{"formula": "As2 B3 Sb1", "sg": "Imm2", "case": "+2.4% biaxial strain in the (010) plane, other dimensions held", "xc": "DFT-PBEsol", "lowest optical phonon at the zone centre (negative if imaginary) [cm⁻¹]": 138.4}
{"formula": "Ga3 Rh1", "sg": "P4₂/mnm", "case": "electron carriers", "xc": "r2SCAN+SOC", "remark": "The undoped crystal's own electrons and holes change the coefficient by 10 μV/K or more up to 10²¹ per cm³ at 300 K, up to 10²¹ at 600 K and up to 10²¹ at 900 K, and the second set's often at heavier doping and lower temperature too. Those values, of which some even have their sign reversed, hang on the overlap, and on giving electrons and holes the same relaxation time. HSE06 gives these bands no gap", "Seebeck coefficient at 600 K (doping 1e+18 per cm³) [μV/K]": -1, "Seebeck coefficient at 600 K (doping 1e+19 per cm³) [μV/K]": -2, "Seebeck coefficient at 600 K (doping 1e+20 per cm³) [μV/K]": -4, "Seebeck coefficient at 600 K (doping 1e+21 per cm³) [μV/K]": -26}
{"formula": "La5 S1 Se4", "sg": "I4/mmm", "xc": "r2SCAN+rVV10", "elastic constant (C11) [GPa]": 123, "elastic constant (C12) [GPa]": 87.9, "elastic constant (C13) [GPa]": 21.6, "elastic constant (C33) [GPa]": 191, "elastic constant (C44) [GPa]": 18.1, "elastic constant (C66) [GPa]": 85.5}
{"formula": "Fe4 P2 Ti1", "sg": "P4₂/mnm", "xc": "DFT-r2SCAN", "mean Bader basin volume (Ti) [Å³]": 10.4, "mean Bader basin volume (Fe) [Å³]": 10.8, "mean Bader basin volume (P) [Å³]": 16.2}
{"formula": "beta-germanium disulphide", "sg": "P2₁/c", "case": "N_S center, site 4e at 0.07 0.17 0.6, in the growth that favours it most", "xc": "r2SCAN+rVV10 with HSE06 band edges", "formation energy with Fermi level in mid gap [eV]": 2.53}
{"formula": "Ga3 Pr1 Zn1", "sg": "I-4m2", "xc": "DFT-r2SCAN", "remark": "4f moments left out", "magnetic moment [μB/atom]": 0.0}
{"formula": "Al1 Cu1 Hg2 S4", "sg": "I-42m", "xc": "r2SCAN+rVV10", "density [g/cm³]": 5.97, "energy above competing phases [meV/atom]": 36, "cohesive energy [eV/atom]": 3.27}
{"formula": "Cu1 Rh1 Zr4", "sg": "I422", "xc": "DFT-r2SCAN", "elastic constant (C11) [GPa]": 173, "elastic constant (C12) [GPa]": 133, "elastic constant (C13) [GPa]": 90.0, "elastic constant (C33) [GPa]": 173, "elastic constant (C44) [GPa]": 23.2, "elastic constant (C66) [GPa]": 13.5}
{"formula": "Ag1 Mn1 O2", "sg": "P2/c", "experiment": "Ag1 Mn1 O2 (C2/m): band gap = 1.43 eV (powder, indirect optical transition)", "xc": "DFT-HSE06", "calculated band gap [eV]": 0.0}
{"formula": "double perovskite strontium aluminum tantalate", "sg": "Fm-3m", "xc": "r2SCAN+D3(BJ)-ATM", "lowest optical phonon at the zone centre (negative if imaginary) [cm⁻¹]": 44.48, "mean electronic relative permittivity": 4.018, "long-wavelength refractive index (mean over directions)": 2.004, "birefringence (extraordinary less ordinary index)": 0.000}
{"formula": "Lu3BiO3", "sg": "C2/m", "xc": "DFT-r2SCAN", "formation energy [eV/atom]": -3.0}
{"formula": "Br2 Cl1 I3 Li6", "sg": "P1", "xc": "DFT-r2SCAN", "electron effective mass [m_e]": 0.40}
{"formula": "Ga2 S4 Te1", "sg": "I4/m", "case": "at 600 K", "xc": "r2SCAN+rVV10", "frequency below which heat is carried in 100 nm grains (50%) [cm-1]": 58, "frequency below which heat is carried in 100 nm grains (90%) [cm-1]": 142}
{"formula": "Nb14 Pt1 Sn1", "sg": "Cmmm", "case": "119Sn Mössbauer spectroscopy", "xc": "DFT-r2SCAN", "isomer shift against CaSnO3 or SnO2 (Sn) [mm/s]": 1.54, "quadrupole splitting (Sn) [mm/s]": -0.18, "field gradient Vzz (Sn) [×10²¹ V/m²]": 1.94, "field gradient's asymmetry (Sn)": 0.94}
{"formula": "Au1 Co1 Pd2", "sg": "P4/mmm", "xc": "EAM (force field)", "shear modulus (Hill average) [GPa]": 48.24, "Young's modulus (Hill average) [GPa]": 133.1, "elastic constant C11 [GPa]": 267.3, "elastic constant C12 [GPa]": 128.9, "elastic constant C13 [GPa]": 166.8, "elastic constant C33 [GPa]": 204.4}
{"formula": "In4 Ni1 Yb1", "sg": "Cmcm", "xc": "DFT-r2SCAN", "reflectance (450 nm) [%]": 62, "reflectance (550 nm) [%]": 64, "reflectance (633 nm) [%]": 65, "reflectance (650 nm) [%]": 65}
{"formula": "Rb2TlAgBr4", "sg": "Cmcm", "xc": "r2SCAN+rVV10", "nearest neighbours (Ag–Br) [Å]": 2.71, "nearest neighbours (Rb–Br) [Å]": 3.25, "nearest neighbours (Tl–Br) [Å]": 3.37}
{"formula": "As3 La1 O9", "sg": "C222₁", "xc": "r2SCAN shifted to the HSE06 gap", "refractive index at 589 nm (along a)": 1.76, "refractive index at 589 nm (along b)": 1.76, "refractive index at 589 nm (along c)": 1.71}
{"formula": "BaAuVTe3", "sg": "P21/m", "xc": "r2SCAN+rVV10", "electrons per atom (filled shells, Ba 5p)": 6.0, "band centre from the Fermi level (filled shells, Ba 5p) [eV]": -13.59, "electrons per atom (filled shells, Au 5d)": 9.7, "band centre from the Fermi level (filled shells, Au 5d) [eV]": -4.51, "electrons per atom (filled shells, V 3d)": 3.8, "band centre from the Fermi level (filled shells, V 3d) [eV]": -1.21}
{"formula": "Cu1 F6 Rh1", "sg": "P-31c", "xc": "DFT-r2SCAN", "magnetic moment [μB/atom]": 0.2}
{"formula": "arsenic dioxide (AsO₂)", "sg": "P2₁", "xc": "r2SCAN+rVV10", "density [g/cm³]": 4.16, "energy above competing phases [meV/atom]": 53, "cohesive energy [eV/atom]": 4.15}
{"formula": "Ac1 Au1 O6 Te1", "sg": "P312", "case": "on the lattice of AcCuTeO6", "xc": "DFT-HSE06", "remark": "doubtful: a missing or small moment may come from starting with too little spin, or none", "calculated band gap [eV]": 0.0}
{"formula": "film of Nb on InP(001)", "xc": "r2SCAN with HSE06 band edges", "remark": "this method failed a lab check: a barrier's change between two contacts on one III–V crystal; this method failed a lab check: a barrier's change between two nitrides or other such compounds on Si or Ge", "electron barrier [eV]": 0.34, "hole barrier [eV]": 0.99}
{"formula": "Au1 Li1 S2 Sr1", "sg": "P2/c", "xc": "DFT-r2SCAN", "nearest neighbours (Au–S) [Å]": 2.30, "nearest neighbours (Li–S) [Å]": 2.56, "nearest neighbours (Sr–S) [Å]": 2.97}
{"formula": "CmH₂Br", "sg": "R-3m", "xc": "DFT-HSE06", "calculated layer band gap [eV]": 2.66}
{"formula": "K1 Rb1 S2", "sg": "P-62m", "xc": "r2SCAN+rVV10", "electron effective mass [m_e]": 0.53}
{"formula": "Au1 Ba1 Sb1 Sr1", "sg": "F-43m", "xc": "DFT-PBEsol", "lowest optical phonon at the zone centre (negative if imaginary) [cm⁻¹]": 41.53, "birefringence (extraordinary less ordinary index)": 0.000}
{"formula": "Y3Zn2In2", "sg": "C2/m", "xc": "DFT-r2SCAN", "electrons per atom (filled shells, In 5p)": 2.7, "band centre from the Fermi level (filled shells, In 5p) [eV]": -1.74}
{"formula": "leiteite (zinc metaarsenite)", "case": "v_Zn center, in the growth that favours it most", "xc": "r2SCAN+rVV10 with HSE06 band edges", "formation energy with Fermi level at valence band top (charge +2) [eV]": 3.17, "formation energy with Fermi level at valence band top (charge -1) [eV]": 4.88, "formation energy with Fermi level at valence band top (charge -2) [eV]": 7.00}
{"formula": "tetragonal MnGa(001) deposited on TiO₂(112) [I4₁/amd]", "xc": "r2SCAN+rVV10", "shortest distance across [Å]": 1.94}
{"formula": "I-42d AgInSe2(110) on Pm-3m BaSnO3(110)", "xc": "r2SCAN+rVV10", "work of separation [J/m²]": 1.28, "shortest distance across [Å]": 2.18, "interface dipole [eV]": 0.631}
{"formula": "Mg3NiRh2Sn3", "sg": "P-62m", "xc": "DFT-r2SCAN", "states at the Fermi level per eV per atom of its element (Ni 3d)": 0.40, "states at the Fermi level per eV per atom of its element (Rh 4d)": 0.50, "states at the Fermi level per eV per atom of its element (Sn 5s)": 0.070, "states at the Fermi level per eV per atom of its element (Sn 5p)": 0.36}